Task: estimate the r2SCAN result for hexagonal Sn$_3$Y$_5$ in P6$_3$/mcm.
Answer: E above hull 0.0 meV per atom, energy of cohesion 4.66 eV/atom, total DOS at the Fermi energy 0.51 per eV per atom, unrenormalised electronic heat capacity coefficient 9.52 mJ/(mol K²), volumetric mass density 5.80 g/cm3 and E$_{form}$ (SOC) -0.868 eV/atom
When Sn3Y5 (P63/mcm) is measured, the formation enthalpy is -582.4 kJ/mol (calorimetry).

Task: estimate the r2SCAN result for rhombohedral Mg$_2$CaTeO$_6$ in R3.
Answer: heat capacity at constant volume (50 K) 16 J/(mol K), heat capacity at constant volume (100 K) 61 J/(mol K), heat capacity at constant volume (200 K) 140 J/(mol K), heat capacity at constant volume (298 K) 184 J/(mol K), heat capacity at constant volume (600 K) 229 J/(mol K) and heat capacity at constant volume (1000 K) 242 J/(mol K)

Task: estimate the PBEsol+DMFT result for tetragonal CoNi$_4$Pt$_5$ in P4/mmm (under +1.8% shear between [110] and [001]).
Answer: electronic specific heat coefficient 82.92 mJ/(mol K²)

Q: What does r2SCAN give for ZrTi3Nb3 in P21/m?
A: The E above hull is 84 meV per atom, the energy of cohesion is 5.49 eV/atom, the total DOS at the Fermi energy is 1.28 per eV per atom, the unrenormalised electronic heat capacity coefficient is 21.14 mJ/(mol K²) and the volumetric mass density is 6.62 g/cm3.

Task: estimate the r2SCAN, harmonic result for tetragonal ordered MnHg0.5Cd0.5 in P4/mmm, no. 123.
Answer: ω$_{upper}$/ω$_{lower}$ of the lowest phonon gap (r2SCAN, 1 if none) 1.24, zero-point energy (ZPE) calculated with r2SCAN 21.6 meV per atom and harmonic vibrational entropy at 298 K from r2SCAN 85.6 J/(mol K)

Task: estimate the r2SCAN result for monoclinic Zn$_7$Au$_4$Ca$_3$ in C2/m.
Answer: E above hull 4 meV per atom, energy of cohesion 2.67 eV/atom, total DOS at the Fermi energy 0.38 per eV per atom, unrenormalised electronic heat capacity coefficient 12.5 mJ/(mol K²), volumetric mass density 8.56 g/cm3 and E$_{form}$ (SOC) -0.522 eV/atom

Task: estimate the r2SCAN+rVV10 result for amorphous B73H27 at 2.136 g/cm³ (remark: a learned potential made the glass; the glass is under strong stress; the alloy has partly unmixed).
Answer: lattice vibrational entropy at 300 K 0.672 k_B per atom and ZPVE 167 meV per atom

Q: What does r2SCAN give for tetragonal Cu$_2$PtFe in I4/mmm?
A: The E above hull is 54 meV per atom, the energy of cohesion is 4.66 eV/atom, the total DOS at the Fermi energy is 0.34 per eV per atom, the unrenormalised electronic heat capacity coefficient is 3.24 mJ/(mol K²), the volumetric mass density is 12.26 g/cm3 and the E$_{form}$ (SOC) is -0.115 eV/atom.

Q: What does PBEsol+DMFT give for SrNiAuZn in R3m?
A: The electronic specific heat coefficient is 4.652 mJ/(mol K²).

Q: What does r2SCAN give for orthorhombic SnTmGe in Cmcm (remark: 4f levels left out)?
A: The E above hull is 2 meV per atom, the total DOS at the Fermi energy is 0.39 per eV per atom, the unrenormalised electronic heat capacity coefficient is 2.73 mJ/(mol K²), the volumetric mass density is 8.73 g/cm3 and the E$_{form}$ (SOC) is -0.631 eV/atom.

Task: estimate the r2SCAN result for rhombohedral Zn$_8$PtCa$_3$ in R$\bar{3}$m.
Answer: E above hull 1 meV per atom, energy of cohesion 2.40 eV/atom, total DOS at the Fermi energy 0.41 per eV per atom, unrenormalised electronic heat capacity coefficient 11.8 mJ/(mol K²), volumetric mass density 6.44 g/cm3 and E$_{form}$ (SOC) -0.423 eV/atom

Q: What does PBEsol+DMFT at 600 K with a fixed double counting give for hexagonal Mn$_3$CrTiZr in P6$_3$mc (double counting: fixed, bands: pbesol, kelvin: 600)?
A: The percentage of magnetic-ion-derived states at the poorer edge of the DMFT gap E$_g$, reported as 0 if E$_g$ is zero or set by a wide band is 0.00 % and the electronic heat capacity coefficient by DMFT is 52.2 mJ/(mol K²).

Q: What does r2SCAN+rVV10 give for orthorhombic LaAsTe in Pnma?
A: The heat capacity at constant volume (50 K) is 32.7 J/(mol K), the heat capacity at constant volume (100 K) is 58.5 J/(mol K), the heat capacity at constant volume (200 K) is 70.2 J/(mol K), the heat capacity at constant volume (298 K) is 72.6 J/(mol K), the heat capacity at constant volume (600 K) is 74.4 J/(mol K) and the heat capacity at constant volume (1000 K) is 74.7 J/(mol K).

Task: estimate the r2SCAN result for rhombohedral PdIr$_2$RuLa$_6$ in R3.
Answer: E above hull 39 meV per atom, energy of cohesion 5.43 eV/atom, total DOS at the Fermi energy 0.47 per eV per atom, unrenormalised electronic heat capacity coefficient 11.2 mJ/(mol K²), volumetric mass density 7.88 g/cm3 and E$_{form}$ (SOC) -0.583 eV/atom

Q: What does r2SCAN give for tetragonal Pd$_4$SrSbP$_2$ in P4/mmm?
A: The E above hull is 39 meV per atom, the energy of cohesion is 4.15 eV/atom, the total DOS at the Fermi energy is 0.46 per eV per atom, the unrenormalised electronic heat capacity coefficient is 8.56 mJ/(mol K²), the volumetric mass density is 7.87 g/cm3 and the E$_{form}$ (SOC) is -0.703 eV/atom.

Q: What does r2SCAN give for monoclinic Al$_3$GaV$_4$ in C2/m?
A: The energy of cohesion is 4.34 eV/atom, the total DOS at the Fermi energy is 0.36 per eV per atom, the unrenormalised electronic heat capacity coefficient is 6.80 mJ/(mol K²) and the volumetric mass density is 5.10 g/cm3.

Task: estimate the PBEsol+DMFT result for monoclinic Ag$_3$CuNi in Cm (pressurized to 16 GPa).
Answer: electronic specific heat coefficient 6.775 mJ/(mol K²)

Q: What does r2SCAN give for tetragonal PdIrLa$_2$C in P4/mmm?
A: The E above hull is 31 meV per atom, the energy of cohesion is 6.00 eV/atom, the total DOS at the Fermi energy is 0.39 per eV per atom, the unrenormalised electronic heat capacity coefficient is 4.65 mJ/(mol K²), the volumetric mass density is 8.95 g/cm3 and the E$_{form}$ (SOC) is -0.661 eV/atom.

Q: What does r2SCAN+rVV10 give for monoclinic Ir$_2$Sr$_3$Ba in C2/m?
A: The E above hull is 36 meV per atom, the energy of cohesion is 4.06 eV/atom, the total DOS at the Fermi energy is 0.66 per eV per atom, the unrenormalised electronic heat capacity coefficient is 9.36 mJ/(mol K²), the volumetric mass density is 5.67 g/cm3 and the E$_{form}$ (SOC) is -0.182 eV/atom.

Q: What does r2SCAN give for monoclinic Zn$_3$Au$_6$Ag in P2$_1$/m?
A: The E above hull is 9 meV per atom, the energy of cohesion is 2.94 eV/atom, the total DOS at the Fermi energy is 0.27 per eV per atom, the unrenormalised electronic heat capacity coefficient is 6.3 mJ/(mol K²), the volumetric mass density is 15.06 g/cm3 and the E$_{form}$ (SOC) is -0.167 eV/atom.

Task: estimate the r2SCAN result for hexagonal Mg$_{15}$Sb in P$\bar{6}$m2.
Answer: E above hull 49 meV per atom, energy of cohesion 1.79 eV/atom, total DOS at the Fermi energy 0.35 per eV per atom, unrenormalised electronic heat capacity coefficient 13.3 mJ/(mol K²), volumetric mass density 2.23 g/cm3 and E$_{form}$ (SOC) -0.031 eV/atom

Q: What does r2SCAN give for amorphous Co62B33Ni5 (remark: a learned potential made the glass)?
A: The lattice vibrational entropy at 300 K is 2.65 k_B per atom and the ZPVE is 57.2 meV per atom.

Task: estimate the r2SCAN result for monoclinic Zn$_2$CoTi in P2$_1$/m.
Answer: energy of cohesion 3.29 eV/atom, total DOS at the Fermi energy 0.54 per eV per atom, unrenormalised electronic heat capacity coefficient 5.12 mJ/(mol K²) and volumetric mass density 7.31 g/cm3

Task: estimate the r2SCAN result for hexagonal Co$_3$YGeB in P6/mmm.
Answer: E above hull 26 meV per atom, energy of cohesion 5.15 eV/atom, total DOS at the Fermi energy 0.32 per eV per atom, unrenormalised electronic heat capacity coefficient 4.56 mJ/(mol K²) and volumetric mass density 7.77 g/cm3

Task: estimate the r2SCAN result for La2Co2Te in P63/mmc.
Answer: E above hull 60 meV per atom, energy of cohesion 4.62 eV/atom, total DOS at the Fermi energy 0.40 per eV per atom, unrenormalised electronic heat capacity coefficient 4.75 mJ/(mol K²), volumetric mass density 6.77 g/cm3 and E$_{form}$ (SOC) -0.702 eV/atom

Q: What does r2SCAN+rVV10 give for Ta2Te3 in C2/m?
A: The S$_{vib}$(50 K) is 28.0 J/(mol K), the S$_{vib}$(100 K) is 79.0 J/(mol K), the S$_{vib}$(200 K) is 153.0 J/(mol K), the S$_{vib}$(298 K) is 200.0 J/(mol K), the S$_{vib}$(600 K) is 285.5 J/(mol K) and the S$_{vib}$(1000 K) is 349.0 J/(mol K).

Q: What does r2SCAN give for ScFe6P4 in P-6m2?
A: The E above hull is 27 meV per atom, the energy of cohesion is 4.69 eV/atom, the total DOS at the Fermi energy is 0.52 per eV per atom, the unrenormalised electronic heat capacity coefficient is 13.3 mJ/(mol K²) and the volumetric mass density is 6.36 g/cm3.

Task: estimate the r2SCAN result for tetragonal In$_3$AgTi$_2$ in P4/mmm.
Answer: E above hull 43 meV per atom, energy of cohesion 3.41 eV/atom, total DOS at the Fermi energy 0.54 per eV per atom, unrenormalised electronic heat capacity coefficient 7.62 mJ/(mol K²) and volumetric mass density 7.87 g/cm3

Q: What does r2SCAN give for triclinic Al$_3$Ga$_4$Ag$_2$ in P$\bar{1}$?
A: The E above hull is 125 meV per atom, the energy of cohesion is 2.99 eV/atom, the total DOS at the Fermi energy is 0.29 per eV per atom, the unrenormalised electronic heat capacity coefficient is 6.12 mJ/(mol K²) and the volumetric mass density is 6.06 g/cm3.

Q: What does r2SCAN give for tetragonal Pt$_6$MnGe in P4/mmm?
A: The E above hull is 52 meV per atom, the energy of cohesion is 5.52 eV/atom, the total DOS at the Fermi energy is 0.67 per eV per atom, the unrenormalised electronic heat capacity coefficient is 12.72 mJ/(mol K²), the volumetric mass density is 17.84 g/cm3 and the E$_{form}$ (SOC) is -0.343 eV/atom.

Q: What does r2SCAN give for Y13Ag2 in P-1?
A: The E above hull is 78 meV per atom, the energy of cohesion is 3.96 eV/atom, the total DOS at the Fermi energy is 1.10 per eV per atom, the unrenormalised electronic heat capacity coefficient is 38.7 mJ/(mol K²) and the volumetric mass density is 4.95 g/cm3.

Task: estimate the r2SCAN+rVV10 result for SrBi in P4/mmm.
Answer: E above hull 82 meV per atom, energy of cohesion 3.18 eV/atom, total DOS at the Fermi energy 0.50 per eV per atom, unrenormalised electronic heat capacity coefficient 2.36 mJ/(mol K²), volumetric mass density 7.23 g/cm3 and E$_{form}$ (SOC) -0.942 eV/atom